## 2H-LiNbSe2
HSE06 results
computed smallest direct band-gap energy Eg,dir: 1.73 eV

## RbNaAg2H4 in I-4
r²SCAN results
computed smallest direct band-gap energy Eg,dir: 2.38 eV

## SSeTa in P3m1, #156
r2SCAN+D4 results
interlayer sliding barrier: 1.08 meV Å⁻²
barrier height for layer gliding (at the higher-barrier gap where there are two): 1.19 meV Å⁻²

## BN in F-43m, #216, +0.5% isotropic strain within the (001) plane
PBEsol results
modulus of rigidity (Hill average): 382.9 GPa
modulus of elasticity (Hill average): 857.0 GPa
elastic strain energy: 0.771 meV per atom
average in-plane stress (σxx + σyy)/2 (tensile > 0): 4.373 GPa
isotropic Poisson ratio (VRH): 0.119
experiment: unstrained BN (cubic, F-43m): Young's modulus 890 GPa (polycrystal, sintered single-phase compact), Poisson's ratio 0.15; unstrained BN (zincblende, F-43m): shear modulus 399 GPa (single crystal, Brillouin scattering)

## zinc-blende TeZn, +3% [111] uniaxial strain, lateral dimensions fixed
PET-MAD-S 1.6 (machine-learned potential) results
elastic strain energy: 7.117 meV per atom
uniaxial stress (tension positive): 2.553 GPa

## hcp Cd, +1.5% shear, axes [0001] and [11-20]
r²SCAN results
lowest zone-center optical phonon frequency (negative if imaginary): 36.26 cm-1

## HfCuSi in Pnma
r²SCAN results
mass per unit volume: 9.98 g/cm^3
decomposition energy (negative if stable): -37 meV per atom
cohesive energy Ec: 5.61 eV atom⁻¹
DOS at the Fermi level: 0.39 per eV per atom

## 10^20.6 cm⁻³ Ta-doped WS2 from growth at 950 °C and anion share 0.8
r2SCAN results
remark: in holes, at the solubility limit
log10 doping limit (cm⁻³): 20.72

## L12 AlFe3 in Pm-3m, #221
r²SCAN results
ΔEf: -0.17 eV atom⁻¹
experiment: AlFe3 (Fm-3m): formation enthalpy -78 kJ/mol (assessed experimental data)

## lithium sulfide (Li2S) in P63/mmc, #194
r²SCAN results
ΔEf: -1.37 eV atom⁻¹
experiment: Li2S (Fm-3m): formation enthalpy -441.4 kJ/mol (298.15 K)

## AlLuO3 perovskite
HSE06 results
ΔEf: -3.43 eV atom⁻¹

## thallium cadmium zirconium sulfide (Tl2CdZrS4) in C2/c, #15
r²SCAN results
average electron effective mass: 0.59 mₑ